compound  symmetry  system  method  remark  result  expt.
rock-salt rubidium iodide  Fm-3m, No. 225  -  RPA@r2SCAN  -  formation energy -1.87 eV/atom  formation enthalpy -330 kJ/mol (298 K, thermochemical table)
Pd4Cu5Au2  C2/m  -  DFT-r2SCAN  -  interband ε2 (3 eV) 10; interband ε2 (5 eV) 5.4  -
Fm-3m Ca(111) on P-3m1 La2O2S(0001), fit 2  -  -  r2SCAN+rVV10  this method failed a lab check: work of separation  work of separation 1.18 J/m²  -
NaLi3Hg2O4  C222  -  DFT-r2SCAN  -  net magnetic moment 0.00 μB/atom  -
FePtSnO6 (iron platinum tin oxide)  P4_2nm, No. 102  -  r2SCAN+U  -  plasma frequency 0.84 eV; rms Fermi velocity 1.13 ×10⁵ m/s; resistivity times mean free path 81.3 ×10⁻¹⁶ Ω m²; lowest plasma frequency 0.44 eV; highest plasma frequency 0.98 eV; resistivity times mean free path along best axis 60.8 ×10⁻¹⁶ Ω m²  -
Sr2Nb5O9 (strontium niobium oxide)  P4/mmm, No. 123  -  r2SCAN, for the best-conducting or the mean polarisation  above a zero of ε1 at 0.90 eV that is too damped to count  energy of the lowest plasmon for the best-conducting or the mean polarisation 13.32 eV  -
U4Os7B6  Im-3m  -  DFT-r2SCAN  -  volume 13.8 Å³/atom  -
Cs2K2Tc2O11P2  R-3m, No. 166  -  DFT-HSE06  -  calculated band gap 2.88 eV  -
NaNiIO6  P312  (2-1-12) surface, no spin  r2SCAN+U  -  surface energy 0.74 J/m2  -
K2CdO2 (potassium cadmium oxide)  Pbcn, No. 60  Cd-on-K antisite defect, Δμ at the growth limit of lowest defect ΔH_f  r2SCAN with HSE06 band edges  further charges may be stable  formation energy with Fermi level at valence band top (charge +1) -1.51 eV; formation energy with Fermi level at valence band top (charge -1) 3.64 eV  -
Fe2BaOS2  Pmmn, No. 59  -  DFT-HSE06  -  calculated least direct gap 2.49 eV  -
AgSrAsO4  Cmcm, No. 63  n-type carriers  r2SCAN with spin–orbit coupling  -  highest power factor over relaxation time (300 K) 2.6 ×10¹⁰ W/(m K² s); highest power factor over relaxation time (600 K) 7.3 ×10¹⁰ W/(m K² s); highest power factor over relaxation time (900 K) 13 ×10¹⁰ W/(m K² s)  -